PET-OMat, anharmonic (SCPH), at 300 K, on a structure that the potential relaxed and DFT didn't predicts that BeFPSr [P4/nmm] (temperature: 300) has a volume at 300 K from SCPH with a machine-learned potential of 16.90 A^3/atom and a S_vib (300 K, SCPH, MLIP) of 98.0 J/(mol K).

PET-OMat, anharmonic (SCPH), at 300 K (on a structure that the potential relaxed and DFT didn't) predicts that ThTi2H6 [R3] (temperature: 300) has a volume at 300 K from SCPH with a machine-learned potential of 9.32 A^3/atom and a S_vib (300 K, SCPH, MLIP) of 113.4 J/(mol K).

PET-OMAD, anharmonic (SCPH), at 300 K (on a structure that the potential relaxed and DFT didn't) predicts that BaCsP [P4/nmm] (temperature: 300) has a volume at 300 K from SCPH with a machine-learned potential of 42.14 A^3/atom and a S_vib (300 K, SCPH, MLIP) of 152.7 J/(mol K).

PET-MAD, anharmonic (SCPH), at 300 K, on a structure that the potential relaxed and DFT didn't gives AcLaO₂Te [Cmcm] (temperature: 300) a volume at 300 K from SCPH with a machine-learned potential of 23.62 A^3/atom and a S_vib (300 K, SCPH, MLIP) of 165.5 J/(mol K).

PET-MAD, anharmonic (SCPH), at 300 K, on a structure that the potential relaxed and DFT didn't gives Be4TeO7 [F-43m] (temperature: 300) a volume at 300 K from SCPH with a machine-learned potential of 9.24 A^3/atom and a S_vib (300 K, SCPH, MLIP) of 119 J/(mol K). As measured, it has a volume of 9.06 Å³/atom (diffraction).

PET-OMAD, anharmonic (SCPH), at 300 K (on a structure that the potential relaxed and DFT didn't) predicts that CaF₃K [R-3c] (temperature: 300) has a volume at 300 K from SCPH with a machine-learned potential of 16.94 A^3/atom and a S_vib (300 K, SCPH, MLIP) of 158.0 J/(mol K).

PET-MAD, anharmonic (SCPH), at 300 K, on a structure that the potential relaxed and DFT didn't gives H₈Rh₃ [Pm-3m] (temperature: 300) a volume at 300 K from SCPH with a machine-learned potential of 6.86 A^3/atom and a S_vib (300 K, SCPH, MLIP) of 120 J/(mol K).

PET-OMAD, anharmonic (SCPH), at 300 K (on a structure that the potential relaxed and DFT didn't) gives CsF [P6₃/mmc] (temperature: 300) a volume at 300 K from SCPH with a machine-learned potential of 26.99 A^3/atom and a S_vib (300 K, SCPH, MLIP) of 92.2 J/(mol K). Experimentally, CsF (Fm-3m) has a volume of 27.11 Å³/atom (diffraction) and a standard entropy of 92.8 J/(mol K) (298 K).

PET-OMat, anharmonic (SCPH), at 300 K, on a structure that the potential relaxed and DFT didn't gives K₂O₆SeSn [Fm-3m] (temperature: 300) a volume at 300 K from SCPH with a machine-learned potential of 12.84 A^3/atom and a S_vib (300 K, SCPH, MLIP) of 245 J/(mol K).